First-principles data

Task: estimate the DFT-r2SCAN result for ScNiSi (space group Pnma).
Answer: ratio of the second-largest to the largest principal plasma energy 0.60, flat-surface absorptance averaged over the solar spectrum 49 %, T_vis (daylight, 10 nm thick film) 29 %, plasmonic quality factor −ε_1/ε_2 at 633 nm 0.00, reflectance at 633 nm 51 % and 633 nm reflectivity contrast between light polarizations 7 points

Q: What does optB88-vdW give for alpha-MoB2 (space group P6/mmm)?
A: The cell volume per atom is 9 Å³/atom.
Measurements on it find a volume of 8.27 Å³/atom (diffraction).

Task: estimate the DFT-r2SCAN result for ZrCo5Si3 (space group P63/m).
Answer: computed electronic band gap 0.0 eV

Task: estimate the DFT-r2SCAN result for ScCo2Ni4 (space group I4/mmm).
Answer: C11 247 GPa, C12 164 GPa, C13 108 GPa, C33 331 GPa, C44 64.1 GPa and C66 86.3 GPa